Calculated properties

HSE06 hybrid DFT run on Nd2O2Te (space group I4/mmm) (remark: 4f levels left out) finished: calculated smallest direct band-gap energy Eg,dir = 2.96 eV, calculated energy gap including spin-orbit interaction = 2.16 eV, calculated lowest direct energy gap with spin–orbit effects = 2.69 eV
r2SCAN+U run on Ni2V8O15 (space group C2/c) finished: formation energy = -2.29 eV/atom
WC run on Cu2CdO4 (space group I41/a) (remark: doubtful: the gap is so narrow that the bands may be inverted) finished: electron effective mass = 1.08 m₀
r2SCAN meta-GGA run on ScZrIr2 (space group P4/mmm) finished: C11 = 277 GPa, C12 = 116 GPa, C13 = 145 GPa, C33 = 282 GPa, C44 = 73.7 GPa, C66 = 66.4 GPa
r2SCAN meta-GGA run on Ag2P2O7 (space group C2/c) finished: ratio of bulk modulus to shear modulus = 1.65, vl = 4.15 km s⁻¹, vt = 2.40 km s⁻¹, vm = 2.67 km s⁻¹, ΘD = 334 K, glass limit of κ_lat = 0.88 W m⁻¹ K⁻¹
SCAN0 run on ferroelectric LiTaO3 (space group R3c), +1.6% biaxial strain in the (10-10) plane, other dimensions held finished: calculated energy band gap = 6.28 eV [measured: unstrained LiTaO3 (R3c): band gap = 4.71 eV (UV absorption edge)]
r2SCAN shifted to the HSE06 gap+SOC run on MgGa2Te4 (space group I-4) finished: calculated absorption threshold measured from the band-gap energy = 0.28 eV, photon energy hν at the 10 per micron onset of direct absorption = 2.56 eV, direct absorption coefficient at 589 nm = 0.00 per μm, ideal solar cell efficiency for a 0.5 μm thick absorber with direct absorption only = 15.7 %
r2SCAN+rVV10 run on As2Te3O11 (space group P-1) finished: centroid of the As-projected phonon DOS = 325 cm^-1, centroid of the Te-projected phonon DOS = 177 cm^-1, centroid of the O-projected phonon DOS = 441 cm^-1